Experimental results

Al3Nb (D022, I4/mmm, Z = 2) | lab-measured | unit cell volume 127.2 Å³
Cu3AsS4 (Pmn21, Z = 2, diffraction) | lab-measured | unit cell volume 292.3 Å³
Ba6Ga2Co11O26 (P-3m1, Z = 1, diffraction) | lab-measured | unit cell volume 520.9 Å³
LaFeAsO (tetragonal ZrCuSiAs type, P4/nmm, 8 atoms per cell, powder) | lab-measured | unit cell volume 142.7 Å³
Dy3InN (Pm-3m, 5 atoms per cell, experimental value quoted from earlier work) | lab-measured | unit cell volume 109.6 Å³
Nd2InGe2 (P4/mbm, 10 atoms per cell, diffraction) | lab-measured | unit cell volume 243 Å³
SrB2Rh2 (Fddd, 40 atoms per cell, diffraction) | lab-measured | unit cell volume 600.7 Å³
Mg5Si2O8F2 (P21/c, Z = 2, 296 K, diffraction) | lab-measured | unit cell volume 350 Å³
LiF (fcc, Fm-3m, Z = 4, 0 K, extrapolated from room temperature to static limit, zero-point motion removed) | lab-measured | unit cell volume 63.52 Å³
Nb2GaC (P63/mmc, 8 atoms per cell) | lab-measured | unit cell volume 115 Å³
NaZr2(AsO4)3 (R-3c, hexagonal axes, Z = 6, powder X-ray diffraction) | lab-measured | unit cell volume 1676 Å³
BiIrS (P213, 12 atoms per cell, single crystal, single-crystal X-ray diffraction) | lab-measured | unit cell volume 231.5 Å³
Rb2LiPO4 (Cmc21, 32 atoms per cell, 296 K, diffraction) | lab-measured | unit cell volume 494.4 Å³
AgH8C3NCl2 (P21/c, 60 atoms per cell, 293 K, diffraction) | lab-measured | unit cell volume 672 Å³
Bi2Te3 (rhombohedral tetradymite, R-3m, hexagonal axes, 15 atoms per cell, hexagonal setting, powder X-ray diffraction) | lab-measured | unit cell volume 508.2 Å³
YNi3 (R-3m, hexagonal axes, Z = 9, diffraction) | lab-measured | unit cell volume 524.7 Å³
C6H3F2 (P-1, Z = 2, 150 K, diffraction) | lab-measured | unit cell volume 243.1 Å³
NH4H2AsO4 (tetragonal KDP type, I-42d, Z = 4, 298 K) | lab-measured | unit cell volume 458.1 Å³
Mg2Ga (hexagonal, P-62c, Z = 6) | lab-measured | unit cell volume 372.8 Å³
C18H16Cl2N4Pd (P-1, Z = 1, 100 K, diffraction) | lab-measured | unit cell volume 428.7 Å³
KCd4As3 (R-3m, hexagonal axes, 24 atoms per cell, 200 K, diffraction) | lab-measured | unit cell volume 621.8 Å³
ZrO2 (cubic, Fm-3m, Z = 4) | lab-measured | unit cell volume 133.4 Å³
CaNi2 (Fd-3m, 24 atoms per cell, 297 K, powder XRD) | lab-measured | unit cell volume 379.6 Å³
Sr5B3O9F (Pnma, 72 atoms per cell, diffraction) | lab-measured | unit cell volume 998.1 Å³